Simulation summary

With r2SCAN+U, we obtain for GdMo5O8 [P2_1/c] an effective mass of electrons of 8.90 m0.
With DFT (r2SCAN), we obtain for Ga2Hf5N3 [R-3m] a theoretical band gap with SOC of 0.00 eV.
With DFT (r2SCAN), we obtain for the (001) surface plane of EuPtAs [I4_1md] (top layer Pt, then Eu and, on the other side, top layer As, then Eu) an average surface energy of 1.43 J m-2 and an isotropic part of the mean tensile surface stress of 0.7 N/m.
Calculations on ordered Sc0.5Al0.5N [I4_1/amd] (biaxial ε∥ = -1.5%, (110) plane) with mBEEF yield a strain energy Es of 8.022 meV atom⁻¹ and a half-trace of the in-plane stress tensor (compression negative) of -8.800 GPa.
Calculations on Sc3C2Sb [P6_3/mmc] with DFT (r2SCAN) yield a volume-normalised absorption cross-section of a small spherical particle in water over 400–700 nm of 17 μm²/μm³ and a volume-normalised absorption cross-section of a small spherical particle in water over 700–1350 nm of 7.1 μm²/μm³.
Calculations on BaGd2O4 [Pnma] with DFT (r2SCAN) yield a total magnetic moment per atom of 0.00 μB/atom.
Calculations on Hf3ZrS8 [R-3m] with r2SCAN+rVV10 yield a theoretical smallest direct band-gap energy Eg,dir of 1.24 eV and a theoretical band gap with SOC of 1.18 eV.
With r2SCAN with HSE06 band edges, we obtain for Ca vacancy in CaGeO3 [I41/a] (site 16f at 0.12 0.0 0.25) (remark: further charges may be stable) an E_ZPL (electron capture, initial charge -1) of 2.48 eV, a Franck-Condon shift dFC for capture of an electron by a center of charge -1 of 1.18 eV, a mean phonon energy ħω for electron capture at q = -1 of 59 meV, a Huang–Rhys factor (lower bound) for electron capture in the -1 charge state of 19.9, a classical CC-diagram barrier to nonradiative electron trapping by a defect of charge -1 of 0.36 eV and a peak photon energy emitted if electron capture by the -1 charge state is radiative of 1.30 eV.
With PBEsol+DMFT, we obtain for InCrFBrCl [Pmmm] (3/3 SL) a largest screened d-shell local moment in the paramagnetic phase of 3.917 μ_B and a largest instantaneous d-shell moment m_inst of 3.953 μ_B.
With DFT (r2SCAN), we obtain for Ca3Pb(CO3)4 [R32] a hull distance of 12 meV atom⁻¹, a crystal binding energy relative to isolated atoms of 5.87 eV atom⁻¹, a density ρ of 3.60 g/cm^3 and a ΔEf with SOC of -2.169 eV atom⁻¹.
With DFT (r2SCAN), we obtain for Rb2W3O9(TeO3) [P31c] (at a temperature of 300 K) a 100 × F_cubic/F_harmonic at classical thermal displacements of 15, a four-phonon share of heat-carrying phonon scattering in per cent of 20 and a percentage contribution of tunneling to thermal conductivity of 31.
With DFT (PBEsol), we obtain for Nb2VMoCr8 [P-4m2] a DOS near EF (about ±0.4 eV) of 1.249 states/eV per atom and an E_mix (ref. NbVCr4 and NbMoCr4, both F-43m) of 0.394 meV atom⁻¹.
Calculations on TlAlTe2 [I4/mcm] with r2SCAN+rVV10 yield a bulk elastic modulus of 29 GPa.
With r2SCAN with HSE06 band edges, we obtain for a Sn self-interstitial (Sn_{i}) in Ca2SnO4 [Pbam] (in the growth regime where the defect forms most readily) (remark: further charges may be stable) a formation energy E_f of the defect with charge +4 for a Fermi level at the top of the valence band of -5.65 eV, a formation energy E_f of the defect with charge +3 for a Fermi level at the top of the valence band of -3.14 eV, a formation energy E_f of the defect with charge +1 for a Fermi level at the top of the valence band of 2.77 eV, a formation energy E_f of the defect with charge 0 for a Fermi level at the top of the valence band of 6.14 eV and a formation energy E_f of the defect with charge -1 for a Fermi level at the top of the valence band of 9.99 eV.
Calculations on the (100) surface plane of BiCuO3 [Pnma] (top layer Bi, then 2 O) with DFT (r2SCAN) yield a surface energy per unit area of 1.07 J m-2.
With r2SCAN with HSE06 band edges, we obtain for a Sr self-interstitial (Sr_{i}) in brownmillerite Sr2In2O5 (remark: further charges may be stable) a N_unpaired (q = +2) of 0.00 and a N_unpaired (q = +1) of 1.
With r2SCAN+rVV10, we obtain for C6H4BaN2O5 [P-1] an effective mass of electrons of 7.10 m0.
With r2SCAN+rVV10, we obtain for ordered LaBr2.5Cl0.5 [Pm] a hull distance of 4 meV atom⁻¹, a crystal binding energy relative to isolated atoms of 4.54 eV atom⁻¹ and a density ρ of 4.91 g/cm^3.
Calculations on KCuSe4 [P2_13] with DFT (r2SCAN) yield an E_form of -0.41 eV atom⁻¹.
Calculations on the (110) surface of Zr4AlN2 [Cmcm] with r2SCAN+rVV10 yield a surface energy per unit area of 2.18 J m-2.
Calculations on Ca2N [R-3m] with r2SCAN+rVV10 (remark: metallic, and in good metals electrons carry most of the heat) yield a r²SCAN Wiedemann-Franz electronic thermal conductivity κel at room temperature of 74 W m-1 K-1, a B/G of 2.30, a longitudinal wave velocity of 5.18 km s⁻¹, a S-wave velocity VS of 2.72 km s⁻¹, an average speed of sound of 3.04 km s⁻¹, a Debye temperature of 315 K and a minimal lattice thermal conductivity (k_min) of 0.72 W m-1 K-1.
Calculations on SnP2O7 [P-1] with DFT (r2SCAN) yield a C24 of 6.1 GPa, a C25 of 0.3 GPa, a C26 of 15.2 GPa, a C34 of -6.2 GPa, a C35 of 9.1 GPa and a C36 of 7.5 GPa.
With r2SCAN+rVV10, we obtain for CuAu-ordered Ga2SbAs [P-4m2] a shear modulus of 40 GPa and a modulus of elasticity in tension of 99 GPa.
Calculations on skutterudite CoSb3(110)/cubic RbHgF3(110) with r2SCAN+rVV10 yield a minimum distance across the interface d_min of 1.93 angstrom and an interface dipole barrier of -1.15 eV.
With vdW-DF2, we obtain for CeSeF [P4/nmm] (in the CeSF lattice) a DOS near EF (about ±0.2 eV) of 1.791 states/eV per atom, a spin polarisation near the Fermi level of 99.75 % and a highest spin magnetic moment among all atomic sites of 0.978 μ_B.
Calculations on C19H12CoN4O4 [Cc] with r2SCAN+rVV10 yield a hole band mass in a direction inclined at 10° to [001] of 21 m0.
With DFT (r2SCAN), we obtain for ZnCrSnSe4 [Imma] a principal component of the electric field gradient at the zinc site of 1.64 ×10²¹ V/m², a Zn-site field-gradient asymmetry parameter of 0.57, a magnitude of the Zn quadrupole coupling constant of 4.85 MHz, a highest Zn NQR frequency of 1.38 MHz, a principal component of the electric field gradient at the chromium site of -0.44 ×10²¹ V/m² and a Cr-site field-gradient asymmetry parameter of 0.59.
With DFT (PBEsol), we obtain for L21-TiNi2Al a DOS near EF (about ±0.2 eV) of 0.856 states/eV per atom and a ⟨vF⟩ of 3.063 10⁵ m/s.
With r2SCAN with HSE06 band edges, we obtain for substitutional Sn on the Bi site (Sn_{Bi}) in Aurivillius-phase Bi2W2O9 [Pbcn] a PL band width W(300 K) for hole capture by the -1 state of 0.62 eV.
Calculations on Na3Sc3IrO8 [R-3m] with DFT (r2SCAN) yield a spontaneous magnetization of 0.064 T.
Experimentally, unstrained PuSb (Fm-3m) has an ordered moment of 0.75 μB (single crystal, for Pu, neutron diffraction). Calculations on B1 PuSb (biaxial ε∥ = +1.5%, (001) plane) with DFT-LDA yield a DOS near EF (about ±0.2 eV) of 4.762 states/eV per atom, a ⟨vF⟩ of 0.597 10⁵ m/s, a spin polarisation near the Fermi level of 97.51 %, a highest spin magnetic moment among all atomic sites of 4.803 μ_B, a strain energy Es of 7.987 meV atom⁻¹ and a half-trace of the in-plane stress tensor (compression negative) of 2.732 GPa.
Calculations on the (010) surface plane of In5N2AsSb2 [Cm] (4.0 Å slab) with N12 yield a conduction band minimum below the vacuum level of 3.31 eV.